DFT results

formula  symmetry  case  theory  result  lab value
NiCoHfSi<sub>2</sub>  No. 119  -  PBE  mean atomic volume 13.6 Å³ per atom  -
La5Sb3  P63/mcm  -  PBE  crystallographic density D<sub>x</sub> 6.66 g/cm³; energy relative to the most stable decomposition products -2 meV/atom; cohesive energy 4.66 eV per atom; electronic density of states at the Fermi level N(E<sub>F</sub>) 1.24 per eV per atom  -
YSeH  No. 187  +0.8% uniaxial deformation along [11-20]  PBEsol  cell length c 3.846 Å; crystallographic density D<sub>x</sub> 5.819 g/cm³; mean nearest-neighbour (NN) spacing 2.428 Å; smallest first-neighbour distance of selenium 2.907 Å; longest Se–X distance (X = first-shell neighbor) 2.925 Å; strain averaged over the two transverse directions -0.158 %  unstrained YSeH (P-6m2): c = 3.888 Å
3C-Ag  -  (001) biaxial strain, ε = -0.75%  PBE  mean atomic volume 17.8 Å³ per atom  unstrained Ag (Fm-3m): volume 17.05 Å³/atom (293 K, diffraction)
rock-salt PbSe  No. 225  P = 2 GPa  r2SCAN+rVV10  computed band-gap energy 0.46 eV  PbSe (Fm-3m) at ambient pressure: band gap 0.27 eV (powder, diffuse reflectance)
Ni<sub>2</sub>K<sub>2</sub>F<sub>9</sub>  No. 1  -  r2SCAN+U  crystallographic density D<sub>x</sub> 3.36 g/cm³; energy relative to the most stable decomposition products 110 meV/atom  -
anatase-type ZrO2  I41/amd  (110) surface, 5.7 Å film  PBE  VBM depth below vacuum 6.70 eV  -
TiWN  No. 160  in the unit cell of WMoN  PBE  electronic DOS in a window of about ±0.2 eV centered on the Fermi energy 0.763 states/eV per atom; ⟨v<sub>F</sub>⟩ 3.099 10⁵ m/s  -
NbMnO<sub>4</sub>  No. 109  -  r2SCAN+rVV10  ΔE<sub>f</sub> -2.60 eV per atom  -
Sr3TiO5  C2  -  derived from the RPA on formation and cohesion (on PBEsol's orbitals)  random-phase approximation (RPA) formation energy E<sub>f</sub> normalized per O atom -5.73 eV  -
Cu<sub>2</sub>Ca<sub>4</sub>P<sub>3</sub>I  No. 164  -  r²SCAN  mean atomic volume 22.5 Å³ per atom  -
orthorhombic PbCsCl<sub>3</sub>  No. 62  start: r²SCAN  G₀W₀@r2SCAN  minimum direct band gap E<sub>g</sub> (G0W0 on r2SCAN) 4.34 eV; energy of the minimum direct gap above E<sub>g</sub> in r²SCAN-based G₀W₀ 0.00 eV  -
Sb<sub>4</sub>SeTe<sub>5</sub>  No. 12  free-standing 2D crystal, 1 monolayer  PBE+D3(BJ)  energy of cleavage 0.46 J/m²  -
rhombohedral GeTe  -  (0001) biaxial strain, ε = +2%  r²SCAN  cell parameter a 4.271 Å; cell length c 10.81 Å; crystallographic density D<sub>x</sub> 5.842 g/cm³; mean nearest-neighbour (NN) spacing 2.844 Å; smallest first-neighbour distance of germanium 2.844 Å; longest Ge–X distance (X = first-shell neighbor) 3.295 Å  unstrained GeTe (R3m): a = 4.16, c = 10.677 Å (powder XRD), density 6.2 g/cm³ (approximate)
K2MgH2F2  I4/mmm  -  HSE06  computed minimum direct band gap 6.10 eV  -
Ca<sub>2</sub>GeI<sub>6</sub>  No. 148  -  r2SCAN+rVV10  crystallographic density D<sub>x</sub> 4.36 g/cm³; energy relative to the most stable decomposition products 4 meV/atom; cohesive energy 3.24 eV per atom  -